DFT results

crystal	space group	case	method	result	observed
tetragonal BaIn2Ga2	I4/mmm	under 4 GPa pressure	DFT-r2SCAN	mean density of states in a window of roughly ±0.2 eV centred on E_F 0.195 states/eV per atom	-
monoclinic Ca3Au3Si	C2/m	-	DFT-r2SCAN	cell volume per atom 23.4 Å³ per atom	-
orthorhombic RbPbNpO6	Imma	-	DFT-r2SCAN	average Bader volume per Rb atom 31.7 Å3; average Bader volume per Pb atom 14.2 Å3; average Bader volume per Np atom 13.2 Å3; average Bader volume per O atom 17.0 Å3	-
hexagonal Hg3AsS4Br	P63mc	-	r²SCAN+D4	formation energy per atom -0.29 eV atom⁻¹	-
orthorhombic BaTa2Se4	Pbcm	temperature: 300	Boltzmann equation in r²SCAN	mean κ_lat at T = 300 K obtained by solving the phonon Boltzmann equation with r2SCAN force constants 3.78 W m-1 K-1; lattice thermal conductivity along the least conductive direction at 300 K (BTE, r2SCAN) 1.88 W m-1 K-1; ratio of largest to smallest principal lattice thermal conductivity at 300 K from the phonon Boltzmann equation at the r²SCAN level 2.77; ⟨Γ/ω⟩ (phonon BTE, r2SCAN, 300 K) 0.64 %; fraction of the phonon thermal conductivity carried by interband tunneling at 300 K (r2SCAN BTE) 2.37 %	-
monoclinic Sr2PtAgZn6	C2/m	-	DFT-r2SCAN	450 nm reflectance 62 %; 550 nm reflectance 66 %; 633 nm reflectance 68 %; 650 nm reflectance 69 %	-
Ni4B3	Pnma	-	DFT-r2SCAN	cell volume per atom 8.2 Å³ per atom	volume 8.36 Å³/atom (diffraction)
trigonal Ni2Cu3	P-3m1	(01-11) surface plane	DFT-r2SCAN	work function 4.81 eV	-